Simulation summary

## WC-type NbN (P-6m2, hexagonal)
PBEsol results
volume: 10.7 Å3/atom
observed: volume 10.44 Å³/atom (diffraction)